Na2AgBi [P63/mmc]
functional: r2SCAN
energy of formation: -0.34 eV per atom

HfSnO3 [Pnma, orthorhombic]
functional: r2SCAN
net moment: 0.00 μB per atom

h-boron nitride, uniaxial strain ∥ [1-100]: +3%, transverse dimensions constant
functional: LDA
calculated band gap: 3.26 eV
measured: unstrained BN (hexagonal, P63/mmc): band gap = 6.4 eV (approximate)

NdAlTeO6 [P312, trigonal]
functional: r²SCAN+rVV10
density: 5.83 g/cm³
energy above competing phases: -8 meV/atom

YScGa2N4 [P4mm, tetragonal], fixed YScIn2N4 cell
functional: PBEsol
remark: doubtful: the gap is so narrow that the bands may be inverted
hole mass (harmonic mean over directions): 0.257 m_e

WMoN2 [P3m1, trigonal], sulfur atom occupying a nitrogen lattice site (site 2 of 4), 1 out of 16
functional: PBE
density of states within about 0.4 eV of the Fermi level: 0.430 states/eV per atom

Rb3Mo2Cl9 [P63/mmc]
functional: r²SCAN+rVV10
volume: 26.4 Å³ per atom
measured: volume = 27.00 Å³/atom (diffraction)

W3Nb2 [R-3m, rhombohedral]
functional: SevenNet-l3i5 (machine-learned potential)
elastic constant C44: 59.78 GPa
Poisson's ratio (Hill average): 0.394
longitudinal speed of sound in a polycrystal: 4.708 km/s
transverse speed of sound in a polycrystal: 1.973 km/s
elastic Debye temperature: 259.4 K

BiNbO3Cl2 [C2/m]
functional: HSE06+D3
net moment: 0.00 μB per atom

CoTiAs2O6 [I-42d, tetragonal]
functional: HSE06
energy of formation: -1.86 eV per atom

Al3InP4 [P-43m, cubic]
functional: PBE
volume: 22.2 Å³ per atom

TlReO4 [Cmc21]
functional: HSE06
calculated band gap: 4.46 eV

Al3P2As [I-4m2, tetragonal]
functional: GFN1-xTB (tight binding)
lowest optical phonon at the zone centre (negative if imaginary): 82.01 cm⁻¹

rock-salt barium sulfide [Fm-3m, cubic], +1% isotropic strain within the (001) plane
functional: r2SCAN
calculated smallest direct gap: 2.697 eV
measured: unstrained BaS (NaCl structure, Fm-3m): smallest direct gap = 3.94 eV (2 K, at X)

Pt4Se2SCl2 [I-4m2]
functional: r²SCAN with spin-orbit coupling
spin splitting at the conduction edge in r2SCAN: 10 meV
spin splitting at the valence edge in r2SCAN: 13 meV
linear coefficient of the valence edge's spin splitting in r2SCAN: 0.36 eV Å
valley splitting of the valence edge in r2SCAN: 0.000 meV

Ag4IBr4Cl [Cm, monoclinic]
functional: r²SCAN+rVV10
energy of formation: -0.38 eV per atom

anti-rutile dititanium nitride, +2.4% isotropic strain within the (001) plane
functional: PBEsol
resistivity from phonons at 300 K (in the basal plane): 41.76 μΩ cm
resistivity from phonons at 300 K (along c): 14.76 μΩ cm
electron-phonon coupling constant λ: 0.357
electrons' mean free path at 300 K: 5.372 nm

TlHClF [Ima2, orthorhombic]
functional: r2SCAN
energy of formation: -1.40 eV per atom

lithium barium fluoride [Pm-3m, cubic], uniaxial strain ∥ [001]: +2%
functional: PET-OMat-S (machine-learned potential)
volume: 13.4 Å³ per atom

lithium chromium oxide [C2/m, monoclinic], neutral oxygen vacancy defect, 32-atom cell, chemical potentials of the pure elements
functional: r2SCAN
remark: doubtful: it includes the strain energy of another functional's geometry
defect formation energy: 5.38 eV

HfTaN2 [P-6m2, hexagonal], uniaxial strain ∥ [0001]: +1.5%
functional: PET-OMAD-S (machine-learned potential)
lowest optical phonon at the zone centre (negative if imaginary): 109.3 cm⁻¹

ScSn3Cl9 [R-3, rhombohedral]
functional: r²SCAN, of the electrons alone, at long wavelengths
birefringence: 0.092
refractive index: 2.023

CsK2As6P5 [P1]
functional: r2SCAN
net moment: 0.00 μB per atom

vacancy-ordered double perovskite cesium zirconium chloride
functional: HSE06
calculated band gap: 4.95 eV
measured: Cs2ZrCl6 (Fm-3m): optical gap = 4.77 eV (nanostructure, UV-visible absorption onset)

Mg2InSbTe2 [P3m1, trigonal]
functional: HSE06
calculated band gap: 1.36 eV

Na3Mn2Sn2S8 [P2]
functional: PBE
density: 2.87 g/cm³
energy above competing phases: 63 meV/atom
cohesive energy: 3.48 eV/atom

Hg3TaF6 [P-31m, trigonal]
functional: r²SCAN, for the best-conducting or the mean polarisation
photon energy at which transitions between bands give an ε2 of 1 for the best-conducting or the mean polarisation: 6.86 eV
energy of the lowest plasmon for the best-conducting or the mean polarisation: 3.91 eV

SrAsFeReO6 [R3, rhombohedral], fixed SrAsFeMnO6 cell
functional: PBE
largest spin moment on one atom: 3.496 μB

SrYO2Cl [Cmcm, orthorhombic]
functional: r²SCAN+rVV10
calculated least direct gap: 3.20 eV

Mg5HgGa3Al [R3m]
functional: r2SCAN
energy of formation: -0.09 eV per atom

Na2ZrS3 [C2/m, monoclinic]
functional: r2SCAN
calculated least direct gap: 1.82 eV

GaBP2 [P3m1], +2% biaxial strain in the (0001) plane
functional: PBEsol
lattice constant a: 3.557 Å
lattice constant c: 5.877 Å
density: 3.675 g/cm³
mean distance to the nearest neighbour: 2.090 Å
shortest distance from Ga to its first shell of neighbours: 2.266 Å
longest distance from Ga to its first shell of neighbours: 2.338 Å